Ia-3d Y3Al5O12(110) on F-43m CdS(110) by r²SCAN+rVV10 -> shortest interatomic distance across the interface 2.09 Å
orthorhombic BiF3, temp. 300 K by r2SCAN -> phonon frequency at 50% of cumulative κ_lat (grain size 100 nm) 52 cm⁻¹, phonon frequency at 90% of cumulative κ_lat (grain size 100 nm) 218 cm⁻¹
beta-Al2TiO5 [Cmcm] by r2SCAN -> elastic stiffness C11 373 GPa, elastic stiffness C12 148 GPa, elastic stiffness C13 167 GPa, elastic stiffness C22 353 GPa, elastic stiffness C23 89.4 GPa, elastic stiffness C33 313 GPa
Ca1 La1 P2 Pd5 [P4/mmm] by r2SCAN -> resistivity × MFP, worst axis 55.8 ×10⁻¹⁶ Ω m²
pyrite-type SiO2, at p = 1.5 GPa by AM05 -> volume 7.3 Å^3/atom; vs measured: SiO2 (P3221) at ambient pressure: volume = 12.56 Å³/atom (diffraction)
Co1 Ni3 [R-3m] by r2SCAN -> magnetic moment 0.99 μB per atom; vs measured: Co1 Ni3 (Fm-3m): saturation moment per atom = 0.9 μB (extrapolated to 0 K and infinite field, magnetic induction)
Sc2PtAuGa4 [Amm2] by r2SCAN -> elastic stiffness C11 161 GPa, elastic stiffness C12 107 GPa, elastic stiffness C13 73.9 GPa, elastic stiffness C22 212 GPa, elastic stiffness C23 73.8 GPa, elastic stiffness C33 232 GPa
I4/mmm Ca2ZnN2(001) on P-4m2 InGaAs2(100) [zincblende (110)] by r²SCAN+rVV10 -> work of separation W_sep 0.73 J/m2, shortest interatomic distance across the interface 2.26 Å, interface dipole barrier -2.34 eV
Ge1 Li4 O4 [Cmcm], native lithium interstitial (Li(i)), at the allowed chemical potentials that minimize its formation energy by r²SCAN with HSE06 band edges -> formation energy with the Fermi level at midgap 0.55 eV
Ag1 Al1 Zr2 [P4/mmm], uniaxial strain ∥ [110]: +1.5% by r2SCAN (remark: doubtful: the average over energy may be far from the value at the Fermi level itself, and can even change the other way) -> density of electronic states g(E) within roughly 0.2 eV on either side of the Fermi level 0.799 states/eV per atom
H2 S1 [Pbcm] by r²SCAN+rVV10 (remark: without LO-TO splitting) -> ω_max(Γ) 2568 cm⁻¹
Hf3 O8 Ti1 [C2/m] by r2SCAN (remark: without LO-TO splitting) -> ω_max(Γ) 806 cm⁻¹
Ag2MnGeS4 [Pna21] by r2SCAN -> volume 22.1 Å^3/atom
BaAg2GeTe3S [P1] by HSE06 with spin–orbit coupling -> intrinsic σ/τ at 300 K 3.7e-06 ×10¹⁸ per Ω m s, intrinsic σ/τ at 600 K 0.0054 ×10¹⁸ per Ω m s, intrinsic σ/τ at 900 K 0.077 ×10¹⁸ per Ω m s
Cr1 N33 O15 Zr31 [P1] by r2SCAN -> formation energy per atom -2.29 eV atom⁻¹
Ca1 Mg1 Sc2 Zn4 [R-3m], neutral scandium antisite on the zinc site (Sc(Zn)) (next to 3 Ca, 1 Mg, 4 Sc and 6 Zn), 32 atoms/cell by MS-PBEl -> density of electronic states g(E) within roughly 0.4 eV on either side of the Fermi level 0.602 states/eV per atom
cubic BAs [F-43m], complex formed by silicon on the arsenic site and hydrogen at an interstitial site (Si(As)–H(i)) by HSE06 -> binding energy of the complex (positive if bound) for Si(As)⁻ + H(i)⁺ → (Si(As)-H(i))⁰ 1.67 eV, binding energy of the complex (positive if bound) for Si(As)⁻ + H(i)⁻ → (Si(As)-H(i))²⁻ -0.34 eV
Ga4 Mg9 Ni6 O21 [Cm] by HSE06 (on a learned potential's structures, which DFT didn't relax again where its forces were small, with any size correction from that potential's own relaxations, and in HSE06's lattice) -> HSE06-calculated migration energy Em of Cu_i along the easiest route 0.2 eV
GeS2 [Ibam], at 600 K by r²SCAN+rVV10 -> lattice thermal conductivity κl in the c direction 8.2 W m-1 K-1
Co1 Ni2 Si6 [Immm] by PBEsol -> ρel-ph (T = 300 K, lowest-resistivity direction) 6.74 μΩ-cm, ρ_max/ρ_min over crystal directions 1.02, phonon-limited electrical resistivity at 77 K from the Ziman formula 0.64 μΩ-cm, phonon-limited TCR at 300 K 0.417 % per K, τ_Drude(300 K) 27.6 fs, DFT-PBEsol intraband plasma frequency 5.11 eV
H7 Li1 Mg2 Ru1 [P6_3/mmc], ruthenium antisite on the magnesium site (Ru(Mg)) by r²SCAN with HSE06 band edges (remark: further charges may be stable) -> transition level ε(2−/3−) measured from the VBM 3.92 eV, transition level ε(2−/3−) measured down from the CBM 0.62 eV, transition level ε(3−/4−) measured from the VBM 4.30 eV, transition level ε(3−/4−) measured down from the CBM 0.24 eV
ScCd2 [P6/mmm] by LDA -> volume 19.9 Å^3/atom
dolerophanite (Cu2O(SO4)), (001) surface plane, top layer O, then S by r2SCAN -> sphere-integrated magnetic moment of the topmost copper atoms 0.61 Bohr magnetons
Co1 Ni1 Te2 Y6 [Pm] by PBEsol -> density of electronic states g(E) within roughly 0.4 eV on either side of the Fermi level 0.884 states/eV per atom, ΔE_mix vs. P21/m Y3CoTe and P21/m Y3NiTe -0.161 meV per atom